| Crystal | Symmetry | Case | Functional | Remark | Result | experimental value |
|---|---|---|---|---|---|---|
| BiAlO3 | P21/c | - | DFT-r2SCAN | - | mean Bader effective charge Q<sub>B</sub> of Bi 1.95 e; mean Bader effective charge Q<sub>B</sub> of Al 2.57 e; mean Bader effective charge Q<sub>B</sub> of O -1.50 e | - |
| (100) VAgSrTe<sub>3</sub> surface | P2<sub>1</sub>/m, monoclinic | film 7.6 angstroms in thickness | DFT-r2SCAN | - | VBM depth below vacuum 4.75 eV | - |
| Co<sub>2</sub>Rb<sub>3</sub>Cl<sub>8</sub> | R-3m, rhombohedral | - | r2SCAN+U+rVV10 | - | DOS(E<sub>F</sub>) 0.57 per eV per atom | - |
| Ru<sub>2</sub>BaGe<sub>2</sub> | Fddd, orthorhombic | - | r2SCAN with spin–orbit coupling | The undoped crystal's own electrons and holes change the coefficient by 10 μV/K or more up to 10²¹ per cm³ at 300 K, up to 10²¹ at 600 K and up to 10²¹ at 900 K, and the second set's often at heavier doping and lower temperature too. Those values hang on the overlap, and on giving electrons and holes the same relaxation time. HSE06 gives these bands no gap | thermopower S (undoped, T = 300 K) 36 μV/K; thermopower S (undoped, T = 600 K) 30 μV/K; thermopower S (undoped, T = 900 K) 17 μV/K | - |
| Cs3MnO3 | P-1 | - | DFT-r2SCAN | - | hole eff. mass (43° from ab-plane normal) 8.4 m₀; hole effective mass at 34° from the b axis 28 m₀; effective mass of holes at 26° to the a-axis 49 m₀ | - |
| SnSrO<sub>3</sub> | Imma, orthorhombic | F atom occupying an O lattice site, Wyckoff site 4e at 0, 0.25, 0.93, growth conditions giving the lowest defect formation energy | r2SCAN with HSE06 band edges | further charges may be stable; The perfect crystal gains by a distortion that a defect or a carrier set off in another calculation, so it is probably unstable at 0 K, and these numbers are for the undistorted form | defect formation energy with E<sub>F</sub> halfway between the VBM and CBM -0.43 eV | - |
| Zr<sub>3</sub>P | P4<sub>2</sub>/n, tetragonal | - | DFT-r2SCAN | - | bulk modulus 129 GPa | - |
| Ga<sub>4</sub>Sc<sub>2</sub>Y | I4/mmm, tetragonal | - | DFT-r2SCAN | - | principal EFG component V<sub>zz</sub> at the Ga site 6.02 ×10²¹ V/m²; EFG asymmetry (Ga) 0.93; Ga NQCC (absolute value) 24.9 MHz; highest-frequency Ga NQR line 14.1 MHz | - |
| Sc<sub>4</sub>N<sub>2</sub>Te<sub>3</sub> | Pnma, orthorhombic | - | DFT-r2SCAN | - | E<sub>hull</sub> 113 meV per atom; cohesive energy 5.27 eV/atom; ρ 4.81 g/cm3; spin-orbit-corrected formation energy per atom -1.652 eV/atom | - |
| Na2CdSe2 | P3m1 | - | r2SCAN+rVV10 | - | mean Bader effective charge Q<sub>B</sub> of Na 0.84 e; mean Bader effective charge Q<sub>B</sub> of Cd 0.72 e; mean Bader effective charge Q<sub>B</sub> of Se -1.20 e | - |
| NpMnBr<sub>6</sub> | R-3, rhombohedral | - | r2SCAN+U+rVV10 | - | N<sub>V</sub> (300 K) 3e+20 cm⁻³; separation of the two highest valence bands in the VBM spin channel 0.00 eV; energy offset to the valence-band maximum of the other spin channel 0.65 eV | - |
| Bi<sub>4</sub>As<sub>3</sub>Se | Pm, monoclinic | - | r2SCAN+rVV10 | - | DOS(E<sub>F</sub>) 0.36 per eV per atom | - |
| Ca2CoIrO6 | P21/c | (001) surface, ending in half a plane of Ca2O2 over 2 O, CoIr, 2 O, Ca2O2 and 2 O | r2SCAN+U | - | Δz of surface O (positive away from the slab center) 0.04 angstrom; Δz of surface Ca (positive away from the slab center) -0.32 angstrom | - |
| (221) CsCl-type ZnAg surface | - | - | DFT-r2SCAN | - | surface energy per unit area 1.09 J/m^2 | - |
| RuPS | P21/c | N on S's site, in the growth that favours it most | r2SCAN with HSE06 band edges | - | defect formation energy of the +3 charge state for E<sub>F</sub> at the valence band edge 3.09 eV; defect formation energy of the +2 charge state for E<sub>F</sub> at the valence band edge 2.63 eV; defect formation energy of the +1 charge state for E<sub>F</sub> at the valence band edge 2.33 eV; defect formation energy of the -1 charge state for E<sub>F</sub> at the valence band edge 3.39 eV | - |
| Pt<sub>3</sub>Rh<sub>3</sub>Fe<sub>2</sub> | Pmmm, orthorhombic | - | DFT-r2SCAN | - | modulus of rigidity 121 GPa; E 313 GPa; transverse contraction ratio 0.29; ρ 14.8 g/cm3; bulk modulus under hydrostatic loading 249 GPa; universal anisotropic index 0.48 | - |
| Ru6Al5Ge | Cmmm | - | DFT-PBEsol | - | N(E) within ~0.4 eV of E<sub>F</sub> 0.679 states/eV per atom | - |
| C<sub>5</sub>H<sub>10</sub>ClNO | P2<sub>1</sub>2<sub>1</sub>2<sub>1</sub>, orthorhombic | - | r2SCAN+rVV10 | - | volume per atom 9.1 Å^3/atom | volume = 9.62 Å³/atom (200 K, diffraction) |
| CH<sub>3</sub>NH<sub>3</sub>PoI<sub>3</sub> | Pm, monoclinic | - | DFT-r2SCAN | - | N(E<sub>F</sub>) including spin-orbit coupling 0.10 per eV per atom | - |
| CoSe2 | - | (100) film, about 9 Å thick, with S for the outermost Se | DFT-PBEsol | - | vacuum work function 5.30 eV | - |
| Mg14CdZnO16 | P4/mmm | at 300 K | DFT-r2SCAN | - | third-order anharmonic force in classically sampled thermal configurations as a percent of the harmonic force 12; percentage of the inverse lifetime of heat-carrying phonons due to four-phonon collisions 5 | - |
| C8H18BrNO2SZn | P-1 | - | r2SCAN+rVV10 shifted to the HSE06 gap | - | index of refraction at 5° to the a-axis for a wavelength of 589 nm 1.60; refractive index n at 28° from [010] (λ = 589 nm) 1.64; refractive index n for 589 nm light polarised at 40° to the c axis 1.67 | - |
| Ca6Bi2AsP | P21/c | C on Bi's site | DFT-HSE06 | - | trap level E<sub>t</sub> − E<sub>v</sub> (3+/2+) 0.05 eV; trap depth E<sub>c</sub> − E<sub>t</sub> (3+/2+) 1.32 eV; trap level E<sub>t</sub> − E<sub>v</sub> (0/1−) 0.84 eV; trap depth E<sub>c</sub> − E<sub>t</sub> (0/1−) 0.53 eV | - |
| magnesium diboride (10-11) deposited on titanium carbide (100) | - | - | r2SCAN+rVV10 | - | work of separation 2.78 J/m^2; shortest film–substrate distance 1.58 angstrom; contact potential difference V<sub>CPD</sub> -0.947 eV | - |
| Fe<sub>3</sub>YSr<sub>2</sub>O<sub>8</sub> | P4/mmm, tetragonal | - | r2SCAN+U | - | average on-site harmonic force constant for strontium 98 N/m; average on-site harmonic force constant for yttrium 190 N/m; average on-site harmonic force constant for iron 293 N/m; average on-site harmonic force constant for oxygen 172 N/m | - |
| C<sub>26</sub>H<sub>24</sub>Cl<sub>6</sub>N<sub>2</sub>O<sub>2</sub>Pt | P-1, triclinic | - | r2SCAN+rVV10 | - | volume per atom 10.8 Å^3/atom | - |
| ZnAg<sub>3</sub>Mg<sub>6</sub> | P2<sub>1</sub>/m, monoclinic | - | DFT-r2SCAN | - | nearest-neighbour bond length d(Mg–Ag) 2.78 angstrom; nearest-neighbour bond length d(Mg–Zn) 2.78 angstrom; first-neighbor distance r(Mg–Mg) 2.93 angstrom | - |
| C15 TaV2 | Fd-3m | - | r2SCAN+SOC | - | N(E) within ~0.4 eV of E<sub>F</sub> 1.259 states/eV per atom | - |
| InFe<sub>6</sub>Si | P4/mmm, tetragonal | - | PET-OMat-S (machine-learned potential) | - | ΔH<sub>f</sub> -0.04 eV/atom | - |
| SmRhSi3 | I4mm | - | DFT-r2SCAN | - | interband imaginary permittivity ε″ at 3 eV 18; interband imaginary permittivity ε″ at 5 eV 9.0 | - |
| rubidium cerium manganese selenide (Rb2Ce2MnSe6) | C2/m, no. 12 | - | r2SCAN+rVV10 shifted to the HSE06 gap | - | refractive index in the long-wavelength limit 2.56; electronic part of the relative permittivity (ε<sub>el</sub>) 6.53; index of refraction at 589 nm 2.24; zero-frequency electronic birefringence Δn(0) 0.497; double refraction for 589 nm light 0.266; absorption threshold for vertical transitions at α = 1 μm⁻¹ 1.45 eV | - |
| Y(SeO3)F | P21/c | holes | HSE06 with spin–orbit coupling | - | Seebeck coefficient S at T = 300 K and doping concentration 1e+18 cm⁻³ 715 μV/K; Seebeck coefficient S at T = 300 K and doping concentration 1e+19 cm⁻³ 516 μV/K; Seebeck coefficient S at T = 300 K and doping concentration 1e+20 cm⁻³ 319 μV/K; Seebeck coefficient S at T = 300 K and doping concentration 1e+21 cm⁻³ 131 μV/K | - |